Rb2Cd2(SO4)3 (langbeinite, P213, Z = 4) by measurement -> conventional cell volume 1119 Å³
Rb2PuCl6 (P63mc, 18 atoms per cell, diffraction) by measurement -> conventional cell volume 559.9 Å³
IrZr2 (I4/mcm, Z = 4) by measurement -> conventional cell volume 240.6 Å³
Tl3PdCl5 (Pbca, 72 atoms per cell, diffraction) by measurement -> conventional cell volume 2023 Å³